Researchers measured In (A6, I4/mmm, 2 atoms per cell, body-centred tetragonal cell) and found that its volume of the conventional unit cell is 52.28 Å³, or 26.14 Å³ per atom.

When Hf (β, A2 (bcc), Im-3m, 2 atoms per cell, high-temperature phase) is measured, the volume of the conventional unit cell is 47.24 Å³, or 23.62 Å³ per atom.

Researchers measured UNi2Ge2 (I4/mmm, 10 atoms per cell, diffraction) and found that its volume of the conventional unit cell is 159.6 Å³, or 15.96 Å³ per atom.

Researchers measured GdB2 (AlB2 type, P6/mmm, Z = 1, X-ray powder diffraction) and found that its volume of the conventional unit cell is 37.46 Å³, or 12.49 Å³ per atom.

Researchers measured ZrCr5P3 (P21/m, 18 atoms per cell, 293 K, diffraction) and found that its volume of the conventional unit cell is 236.4 Å³, or 13.13 Å³ per atom.

When Mg3Ce (BiF3 type, Fm-3m, 16 atoms per cell, X-ray diffraction) is measured, the volume of the conventional unit cell is 409.8 Å³, or 25.62 Å³ per atom.

Researchers measured BaSe (cubic, Fm-3m, Z = 4) and found that its volume of the conventional unit cell is 291.8 Å³, or 36.48 Å³ per atom.

Researchers measured ThOTe (PbFCl type, P4/nmm, Z = 2) and found that its volume of the conventional unit cell is 128 Å³, or 21.34 Å³ per atom.